With HSE, we obtain for barite-type RbClO4 a calculated direct band gap of 8.02 eV. With HSE, we obtain for Rb2CuCl5 (I4mm, #107) a calculated direct band gap of 1.32 eV and a calculated electronic band gap Eg with SOC included of 1.11 eV. Calculations on Sc3O3(AsO4) (R3m, #160) with HSE yield a calculated direct band gap of 6.49 eV, a calculated electronic band gap Eg with SOC included of 6.31 eV, a density ρ of 3.57 g cm⁻³ and an energy above the lowest-energy combination of other phases of 38 meV atom⁻¹. With r²SCAN, we obtain for Ba2Y2S5 (P21/m) a calculated direct band gap of 2.10 eV. Calculations on Na3AcSc2Te6 (C2/m, #12) with r²SCAN+rVV10 yield a calculated direct band gap of 1.79 eV and a calculated electronic band gap Eg with SOC included of 1.08 eV. With r²SCAN+rVV10, we obtain for CsAtF (I4/mmm, #139) a calculated direct band gap of 1.73 eV, a calculated electronic band gap Eg with SOC included of 1.06 eV and a calculated minimum direct band gap with spin-orbit coupling of 1.06 eV. With HSE, we obtain for CaGeO3 (P-1, #2) a calculated direct band gap of 5.23 eV, a calculated electronic band gap Eg with SOC included of 5.21 eV, a density ρ of 3.90 g cm⁻³ and an energy above the lowest-energy combination of other phases of 21 meV atom⁻¹. As measured, CaGeO3 (P-1) has a density of 3.75 g/cm³ (wollastonite type). With r²SCAN+U, we obtain for Cs2Cu3TiF12 (P21/c) a calculated direct band gap of 3.19 eV. With HSE, we obtain for LiTl2RhBr6 (P-3m1) a calculated direct band gap of 2.74 eV, a calculated electronic band gap Eg with SOC included of 2.51 eV and a calculated minimum direct band gap with spin-orbit coupling of 2.69 eV. With r²SCAN+rVV10, we obtain for C15H12FN3O2 (P-1, #2) a calculated direct band gap of 2.92 eV. Calculations on MgZn3S4 (P-43m, #215) with HSE yield a calculated direct band gap of 3.62 eV. In the lab, Zn0.75Mg0.25S (alloy, P63mc) shows a band gap of 3.95 eV (film, 300 K, optical transmission). Calculations on Ba2Cd2O2SeS (P3m1, #156) with HSE yield a calculated direct band gap of 2.61 eV, a calculated electronic band gap Eg with SOC included of 2.48 eV and a calculated minimum direct band gap with spin-orbit coupling of 2.48 eV. With r²SCANh, we obtain for Ba3Nb6Si4O26 (P31m, #157) a calculated direct band gap of 4.25 eV, a density ρ of 4.54 g cm⁻³ and an energy above the lowest-energy combination of other phases of -18 meV atom⁻¹. With r²SCAN, we obtain for NaCa2LaS4 (P2/m) a calculated direct band gap of 2.05 eV. Calculations on Tl2Hg3Se4 (C2/c, #15) with B3LYP (remark: it relaxed far from the starting structure) yield a calculated direct band gap of 2.79 eV. In the lab, it shows an optical gap of 1.57 eV (at an unstated temperature). With HSE, we obtain for KInP (C2/m, #12) a calculated direct band gap of 1.55 eV and a calculated electronic band gap Eg with SOC included of 1.19 eV. Calculations on Mo3Te4Se2 (P-6m2) with HSE yield a calculated direct band gap of 0.64 eV, a calculated electronic band gap Eg with SOC included of 0.44 eV and a calculated minimum direct band gap with spin-orbit coupling of 0.44 eV. With r²SCAN+rVV10, we obtain for Cs2ZrI6 (Fm-3m, #225) a calculated direct band gap of 2.03 eV and a calculated electronic band gap Eg with SOC included of 1.83 eV. With HSE, we obtain for C14H10BrNO2 (Cc, #9) a calculated direct band gap of 3.89 eV and a calculated electronic band gap Eg with SOC included of 3.86 eV. Calculations on AlBr3·6H2O (R-3c, #167) with r²SCAN+rVV10 yield a calculated direct band gap of 4.75 eV. Calculations on CuTaSe2 (P6_3mc, #186) with HSE yield a calculated direct band gap of 1.51 eV and a calculated electronic band gap Eg with SOC included of 0.24 eV. Calculations on NaInThCl6 (P-31c) with HSE yield a calculated direct band gap of 4.51 eV, a calculated electronic band gap Eg with SOC included of 4.27 eV and a calculated minimum direct band gap with spin-orbit coupling of 4.47 eV. With HSE, we obtain for RbTl2TaCl8 (P2/m, #10) a calculated direct band gap of 2.33 eV, a calculated electronic band gap Eg with SOC included of 2.25 eV and a calculated minimum direct band gap with spin-orbit coupling of 2.29 eV. Calculations on K4Na14Ba9O18 (C2/m, #12) with HSE yield a calculated direct band gap of 4.04 eV. Calculations on K3Ta(O2)4 (I-42m) with HSE yield a calculated direct band gap of 5.60 eV, a calculated electronic band gap Eg with SOC included of 5.46 eV and a calculated minimum direct band gap with spin-orbit coupling of 5.60 eV. Calculations on filled skutterudite ThRu4P12 (spin-restricted) with r²SCAN yield a calculated direct band gap of 0.51 eV. With r²SCAN+U, we obtain for SrBiCoSbO6 (Pc, #7) a calculated direct band gap of 3.09 eV. With HSE, we obtain for beta-BaZr(PO4)2 a calculated direct band gap of 5.75 eV and a calculated electronic band gap Eg with SOC included of 5.66 eV. Calculations on Rb2NaPuOF5 (I4mm, #107) with r²SCAN+U yield a calculated direct band gap of 2.28 eV and a calculated electronic band gap Eg with SOC included of 2.09 eV. Calculations on γ-TeO2 with r²SCAN yield a calculated direct band gap of 3.67 eV and a calculated electronic band gap Eg with SOC included of 3.36 eV. Experiment gives TeO2 (alpha-TeO2 (paratellurite), P41212) a smallest direct gap of 3.79 eV (powder, diffuse reflectance spectroscopy). Experiment gives TeO2 (amorphous) an optical gap of 3.79 eV (bulk glass). Calculations on C20H15NO (P-1, #2) with r²SCAN+rVV10 yield a calculated direct band gap of 2.24 eV. With HSE, we obtain for SbF3 (R-3) a calculated direct band gap of 6.29 eV, a calculated electronic band gap Eg with SOC included of 5.86 eV and a calculated minimum direct band gap with spin-orbit coupling of 6.24 eV. Measurements on SbF3 (Ama2) find an optical gap of 4.3 eV (UV-vis-NIR absorption edge).